We ran r2SCAN+U on FeO<sub>24</sub>P<sub>6</sub>Sb<sub>3</sub> [R3] and found that its net magnetic moment μ is 0.15 Bohr magnetons per atom.

We ran hybrid DFT (HSE06) on a neutral vacancy on the O sublattice (site 7 of 7) in MgO<sub>7</sub>Zn<sub>6</sub> [Cm] (28-atom cell) and found that its average outward relaxation of the first-neighbor shell around the defect is -0.085 Å and its largest host-atom relaxation distance is 0.211 Å.

When BiGaO4 [P2/c] is calculated with hybrid DFT (HSE06), the theoretical smallest valence-to-conduction band separation at the same k-point is 1.18 eV and the theoretical band-gap energy (incl. SOC) is 1.16 eV.

When chiolite-type Cr<sub>3</sub>F<sub>14</sub>Na<sub>5</sub> is calculated with r2SCAN+U, the bulk modulus K is 47 GPa.

We ran GW (G₀W₀@r2SCAN) on AlAs<sub>2</sub>LiO<sub>7</sub> [C2] and found that its theoretical electronic band gap is 6.95 eV.

When GaGeSr<sub>2</sub>Te<sub>5</sub> [Cmc2<sub>1</sub>] is calculated with r2SCAN+rVV10, the N_4d(E<sub>F</sub>) of Sr in states/(eV·Sr atom) is 0.075, the N_4s(E<sub>F</sub>) of Ga in states/(eV·Ga atom) is 0.039, the N_4p(E<sub>F</sub>) of Ga in states/(eV·Ga atom) is 0.069, the N_4s(E<sub>F</sub>) of Ge in states/(eV·Ge atom) is 0.39, the N_4p(E<sub>F</sub>) of Ge in states/(eV·Ge atom) is 0.15 and the N_5s(E<sub>F</sub>) of Te in states/(eV·Te atom) is 0.008.

We ran r2SCAN+SOC on BaPb [Cmcm] (remark: The undoped crystal's own electrons and holes change the coefficient by 10 μV/K or more up to 10²¹ per cm³ at 300 K, up to 10²¹ at 600 K and up to 10²¹ at 900 K, and the second set's often at heavier doping and lower temperature too. Those values, of which some even have their sign reversed, hang on the overlap, and on giving electrons and holes the same relaxation time. r2SCAN can close a real gap. HSE06 gives these bands no gap) and found that its conductivity-to-relaxation-time ratio (undoped, a direction, 300 K) is 81 ×10¹⁸ per Ω m s, its conductivity-to-relaxation-time ratio (undoped, a direction, 600 K) is 81 ×10¹⁸ per Ω m s, its conductivity-to-relaxation-time ratio (undoped, a direction, 900 K) is 82 ×10¹⁸ per Ω m s, its σ<sub>b</sub>/τ (undoped, 300 K) is 20 ×10¹⁸ per Ω m s, its σ<sub>b</sub>/τ (undoped, 600 K) is 21 ×10¹⁸ per Ω m s and its σ<sub>b</sub>/τ (undoped, 900 K) is 24 ×10¹⁸ per Ω m s.

We ran r2SCAN+rVV10 on Cs2Co2PdSe4 [Fmmm] and found that its conduction-band effective mass is 1.40 m_e.

We ran r2SCAN+rVV10 on C<sub>20</sub>H<sub>12</sub>Cd<sub>3</sub>N<sub>2</sub>O<sub>12</sub> [P-1] and found that its hole effective mass at 3° from the a axis is 2.2 m_e and its hole effective mass at 11° from the c axis is 28 m_e.

When AlPt<sub>9</sub>Ti<sub>2</sub> [P4/mmm] is calculated with DFT (r2SCAN), the N_3d(E<sub>F</sub>) of Ti in states/(eV·Ti atom) is 0.13, the N_5d(E<sub>F</sub>) of Pt in states/(eV·Pt atom) is 0.41 and the N_3p(E<sub>F</sub>) of Al in states/(eV·Al atom) is 0.065.

We ran DFT (r2SCAN) on AsCaO<sub>3</sub> [P-1] and found that its conduction-band effective mass is 2.40 m_e.

When CoRu<sub>3</sub> [P-6m2] is calculated with DFT (PBEsol), the ρ(300 K) is 9.8 μΩ cm.

When FeNaO<sub>6</sub>Pb<sub>2</sub> [R3] is calculated with optPBE-vdW (remark: doubtful), the V/N is 13.1 Å³ per atom.

We ran r2SCAN+rVV10 on melt-quenched amorphous (HfO<sub>2</sub>)<sub>0.559</sub>(SiO<sub>2</sub>)<sub>0.324</sub>(La<sub>2</sub>O<sub>3</sub>)<sub>0.117</sub> (remark: a learned potential made the glass) and found that its Cahill-Watson-Pohl minimum thermal conductivity at T = 300 K is 0.87 W/mK, its glass-limit thermal conductivity from Cahill's formula for T ≫ Θ<sub>D</sub> is 0.96 W/mK, its longitudinal sound velocity v<sub>l</sub> is 4.69 km s⁻¹ and its transverse elastic wave velocity is 2.51 km s⁻¹.

When the (001) surface of CaCu4P3 [P4/mmm] (ending in half a plane of Ca over P) is calculated with DFT (r2SCAN), the outward relaxation of surface Ca atoms relative to the slab center is -0.22 Å.

We ran MS-B86bl on CCo<sub>2</sub> [Pnnm] and found that its near-Fermi-level density of states (DOS, window half-width ≈ 0.2 eV) is 0.901 states/eV per atom.

We ran MACE-MPA-0 (machine-learned potential) on AgRhS2 [R-3m] and found that its lowest zone-center optical phonon frequency (negative if imaginary) is 57.77 cm-1.

We ran hybrid DFT (HSE06) on Ag<sub>2</sub>O<sub>3</sub>Si [P2<sub>1</sub>2<sub>1</sub>2<sub>1</sub>] (+1.6% uniaxial strain along [010]) and found that its theoretical minimum direct energy gap is 2.107 eV.

When AlFe<sub>4</sub>Ge [C2/m] is calculated with DFT (r2SCAN), the m(Al) is -0.08 μB.

We ran r2SCAN+U on double perovskite Ca<sub>2</sub>MnO<sub>6</sub>Re and found that its m(Mn) is 4.10 μB and its m(Re) is -0.35 μB. Experiment gives it an ordered moment of 4.35 μB (for Mn, at 2 K, by neutron diffraction, on a powder) and an ordered moment of 0.22 μB (monoclinic double perovskite, for Re, 2 K, neutron powder diffraction).

When CsRbS<sub>2</sub>SiTe [C2/m] is calculated with r2SCAN+rVV10, the conduction-band effective mass is 1.20 m_e.

When AuRh<sub>2</sub>Ti<sub>2</sub> [P4/mbm] is calculated with DFT (r2SCAN), the d<sub>NN</sub>(Ti–Rh) is 2.54 Å and the d<sub>NN</sub>(Rh–Au) is 2.82 Å.

We ran DFT (LDA) on AlFe<sub>2</sub> [P-3m1] and found that its V/N is 11.3 Å³ per atom.

We ran hybrid DFT (HSE06) on F<sub>6</sub>FeLiZn [P321] and found that its largest absolute integrated magnetization in any Fe atomic sphere is 4.12 μB.

When LiRuAl2 [P4/mmm] is calculated with DFT (PBEsol), the ρ is 4.86 g cm⁻³, the E<sub>hull</sub> (compound itself excluded from the hull) is 41 meV/atom and the DOS(E<sub>F</sub>) is 0.25 per eV per atom.

When orthorhombic Ge2 Pt1 Sm1 [Immm, no. 71] is calculated with DFT (r2SCAN) (remark: 4f levels left out), the theoretical electronic band gap is 0.00 eV.

We ran DFT (r2SCAN) on Ag<sub>2</sub>ScZn<sub>6</sub> [Immm] and found that its V<sub>zz</sub> at the Sc nucleus is 1.42 ×10²¹ V/m², its EFG asymmetry (Sc) is 0.61, its Sc quadrupolar coupling constant C<sub>Q</sub> (absolute value) is 7.55 MHz, its highest pure quadrupole resonance frequency of scandium is 1.55 MHz, its V<sub>zz</sub> at the Ag nucleus is 0.81 ×10²¹ V/m² and its EFG asymmetry (Ag) is 0.80.

When Y2CoRuO6 [P21/c] is calculated with hybrid DFT (HSE06), the theoretical smallest valence-to-conduction band separation at the same k-point is 1.94 eV.

When 77Al$_2$O$_3$–23SiO$_2$ glass (mol%) is calculated with r2SCAN+rVV10 (remark: a learned potential made the glass; this method failed its lab check; its conductivities tend to be low), the thermal conductivity (Allen-Feldman, 100 K) is 0.536 W/mK, the thermal conductivity (Allen-Feldman, 150 K) is 0.850 W/mK, the thermal conductivity (Allen-Feldman, 200 K) is 1.09 W/mK, the thermal conductivity (Allen-Feldman, 250 K) is 1.27 W/mK, the thermal conductivity (Allen-Feldman, 400 K) is 1.58 W/mK and the thermal conductivity (Allen-Feldman, 500 K) is 1.68 W/mK.

When AgF<sub>6</sub>GeLi [P-31c] is calculated with hybrid DFT (HSE06), the theoretical smallest valence-to-conduction band separation at the same k-point is 4.62 eV and the theoretical band-gap energy (incl. SOC) is 4.52 eV.

When Ag<sub>5</sub>Sr [P6/mmm] (-3% biaxial strain in the (11-20) plane) is calculated with DFT (PBEsol), the lowest zone-center optical phonon frequency (negative if imaginary) is 54.06 cm-1.

We ran r2SCAN+rVV10 on PtSn<sub>2</sub>(110) (Fm-3m) grown on AlSb(110) (F-43m) and found that its minimum interfacial distance is 2.48 Å and its interface dipole is -0.231 eV.